{"formula": "Al₂GeSe", "sg": "I4̄2d", "xc": "HSE", "calculated minimum vertical gap between the valence and conduction bands [eV]": 2.01, "calculated E_gap with SO coupling [eV]": 1.80, "density [g/cc]": 3.59, "decomposition energy ΔEd (compound minus competing phases) [meV atom⁻¹]": 13}
{"formula": "Ba2CeNbO6", "sg": "C2/m", "xc": "HSE", "calculated minimum vertical gap between the valence and conduction bands [eV]": 2.03}
{"formula": "FeLiP₃O₉", "sg": "P2₁2₁2₁", "xc": "HSE", "calculated minimum vertical gap between the valence and conduction bands [eV]": 4.20}
{"formula": "GaZnAgS₃", "sg": "Cm", "xc": "HSE", "calculated minimum vertical gap between the valence and conduction bands [eV]": 1.98}
{"formula": "Pb₂SrO₂Cl₂", "sg": "C2/m", "xc": "HSE", "calculated minimum vertical gap between the valence and conduction bands [eV]": 3.49, "calculated E_gap with SO coupling [eV]": 3.27, "calculated direct band gap with SOC [eV]": 3.37}
{"formula": "Gd₄Ba₃O₉", "sg": "R3", "xc": "HSE", "calculated minimum vertical gap between the valence and conduction bands [eV]": 4.58}
{"formula": "In₅P₃S₃", "sg": "Pmm2", "xc": "HSE", "calculated minimum vertical gap between the valence and conduction bands [eV]": 1.73, "calculated E_gap with SO coupling [eV]": 1.73}
{"formula": "W₂BiKO₈", "sg": "C2/c", "xc": "HSE", "calculated minimum vertical gap between the valence and conduction bands [eV]": 3.98, "calculated E_gap with SO coupling [eV]": 3.56, "calculated direct band gap with SOC [eV]": 3.74}
{"formula": "ordered Cs₀.₂₅Na₀.₇₅NO₃", "sg": "R32", "xc": "r²SCAN", "calculated minimum vertical gap between the valence and conduction bands [eV]": 3.31}
{"formula": "GaTlTe₂", "sg": "I4/mcm", "xc": "HSE", "calculated minimum vertical gap between the valence and conduction bands [eV]": 1.01}
{"formula": "CsErZnTe3", "sg": "Cmcm", "xc": "BLYP", "remark": "4f levels left out", "calculated minimum vertical gap between the valence and conduction bands [eV]": 1.45, "observed": "band gap = 2.12 eV (orthorhombic, approximate)"}
{"formula": "C₁₄H₁₀O₂N₄", "sg": "P1̄", "xc": "HSE", "calculated minimum vertical gap between the valence and conduction bands [eV]": 4.12, "calculated E_gap with SO coupling [eV]": 3.98}
{"formula": "gamma-Ca₂GeO₄", "xc": "HSE", "calculated minimum vertical gap between the valence and conduction bands [eV]": 5.56, "calculated E_gap with SO coupling [eV]": 5.46}
{"formula": "AlScZn₂O₅", "sg": "P6₃/mmc", "xc": "HSE", "calculated minimum vertical gap between the valence and conduction bands [eV]": 4.60}
{"formula": "PuIClF", "sg": "R3m", "xc": "HSE", "calculated minimum vertical gap between the valence and conduction bands [eV]": 2.73}
{"formula": "SrBa₅S₆", "sg": "C2/m", "xc": "HSE", "calculated minimum vertical gap between the valence and conduction bands [eV]": 3.30, "calculated E_gap with SO coupling [eV]": 3.10}
{"formula": "Ba₂NF", "sg": "I4₁/amd", "xc": "HSE", "calculated minimum vertical gap between the valence and conduction bands [eV]": 1.21, "calculated E_gap with SO coupling [eV]": 1.15}
{"formula": "V₃TiO₉", "sg": "C2/m", "xc": "r²SCAN+U", "calculated minimum vertical gap between the valence and conduction bands [eV]": 0.52}
{"formula": "GeSe", "sg": "Imm2", "xc": "HSE", "calculated minimum vertical gap between the valence and conduction bands [eV]": 1.53, "calculated E_gap with SO coupling [eV]": 0.93, "observed": "GeSe (Pnma): smallest direct gap = 1.15 eV (single crystal, room-temperature absorption), band gap = 1.2 eV (optical)"}
{"formula": "TlPF₆", "sg": "P6₃/mmc", "xc": "HSE", "calculated minimum vertical gap between the valence and conduction bands [eV]": 7.47, "calculated E_gap with SO coupling [eV]": 6.74}
{"formula": "C₁₄H₁₆N₂O₃S", "sg": "Pc", "xc": "HSE", "calculated minimum vertical gap between the valence and conduction bands [eV]": 3.22, "calculated E_gap with SO coupling [eV]": 3.19}
{"formula": "KPd2(PO4)3", "sg": "R-3", "xc": "HSE", "calculated minimum vertical gap between the valence and conduction bands [eV]": 2.92, "calculated E_gap with SO coupling [eV]": 2.89}
{"formula": "CuNdSrSe₃", "sg": "Cmcm", "xc": "r²SCAN+rVV10", "remark": "4f levels left out", "calculated minimum vertical gap between the valence and conduction bands [eV]": 1.47}
{"formula": "ordered MgTe₀.₂₅Se₀.₅S₀.₂₅", "sg": "Pmn2₁", "xc": "r²SCANh", "calculated minimum vertical gap between the valence and conduction bands [eV]": 3.89, "calculated E_gap with SO coupling [eV]": 3.73, "density [g/cc]": 3.20, "decomposition energy ΔEd (compound minus competing phases) [meV atom⁻¹]": 19}